Calculated properties

At the DD-r2SCANH level, SiF4 (silicon tetrafluoride) in I-43m, cubic shows a computed electronic band gap of 15.6 eV.
At the r2SCAN level, CuPN2 in R-3m shows a computed electronic band gap of 0.8 eV.
According to r2SCAN, LiScTi3O8 in R3m, rhombohedral has a computed electronic band gap of 2.7 eV.
At the HSE06 level, CuMgAlSe3 in Cm, monoclinic shows a computed electronic band gap of 1.9 eV.
According to r2SCAN, Pd3InPbSe2 in R-3m, rhombohedral has a computed electronic band gap of 0.0 eV.
At the r2SCAN+rVV10 level, ZnCoSe2 in R3m, rhombohedral shows a computed electronic band gap of 1.0 eV.
At the r2SCAN+rVV10 level, In3Ga4AlP8 in Pm, monoclinic shows a computed electronic band gap of 1.6 eV.
According to LDA, Mo3Au in Fm-3m, cubic has a computed electronic band gap of 0.0 eV.
According to DD-r2SCANH, Si2O3(OH)2·2H2O in Pna2_1, orthorhombic has a computed electronic band gap of 10.8 eV.
At the PBEsol level, rock-salt cesium fluoride shows a computed electronic band gap of 5.4 eV. Measurements on it find a band gap of 9.9 eV.
At the PBEsol level, AlB2-type yttrium diboride (-2.4% (0001) biaxial strain) shows a computed electronic band gap of 0.0 eV. Experiment gives unstrained YB2 (P6/mmm) a band gap of 0 eV (metallic, no gap).
According to HSE06, Os2TiGe in Fm-3m, cubic has a computed electronic band gap of 0.6 eV.
According to HSE06@PBE, GaAlN2 in P4/mmm (-3% uniaxial strain along [001], other dimensions held) has a computed electronic band gap of 2.7 eV.
At the SCAN level, CuAu-ordered AlGaAs2 in P-4m2, tetragonal shows a computed electronic band gap of 1.4 eV.
At the HSE06 level, RbKS in Pnma, orthorhombic shows a computed electronic band gap of 3.4 eV.
According to HSE06, NbBr2Cl2 in Immm has a computed electronic band gap of 2.0 eV.
According to r2SCAN+rVV10, Rb2ScGaCl6 in Fm-3m, cubic has a computed electronic band gap of 2.7 eV.
According to HSE06, SrGe3Br6 in P3m1, trigonal has a computed electronic band gap of 0.6 eV.
According to r2SCAN+rVV10, SrBr2 in Pnma has a computed electronic band gap of 5.0 eV.
At the HSE06 level, GaNH2 in P3m1, trigonal shows a computed electronic band gap of 2.9 eV.
According to evGW0, CaNH in R3m has a computed electronic band gap of 4.0 eV.
At the HSE06 level, WMoSe2Te2 in P-6m2 shows a computed electronic band gap of 0.7 eV.
According to HSE06, Cu2GeTe3 in Cc has a computed electronic band gap of 0.4 eV.
According to HSE06, finnemanite (Pb5As3O9Cl) has a computed electronic band gap of 3.6 eV.
According to HSE06, Na2Cu2ZnTe3 in P6_3mc, hexagonal has a computed electronic band gap of 1.2 eV.
At the HSE06 level, Tl3GaS3 in P2_1/c, monoclinic shows a computed electronic band gap of 2.2 eV.
At the HSE06 level, SnO2 in I4/m shows a computed electronic band gap of 3.7 eV. When SnO2 (P42/mnm) is measured, the band gap is 3.6 eV (bulk).
According to GW (G₀W₀@PBEsol), NaHF2 (sodium bifluoride) in R-3m, rhombohedral (under 2 GPa) has a computed electronic band gap of 11.8 eV.
According to LAK, L12 ScAl3 in Pm-3m has a computed electronic band gap of 0.0 eV.
According to GW (G₀W₀@PBE), KSnP in P6_3mc, hexagonal has a computed electronic band gap of 1.7 eV.
According to HSE06, NiCoFeO4 in Imma, orthorhombic has a computed electronic band gap of 1.5 eV.
At the PBEsol level, B6As in R-3m shows a computed electronic band gap of 2.6 eV. In the lab, B6As (R-3m) shows a band gap of 3.2 eV.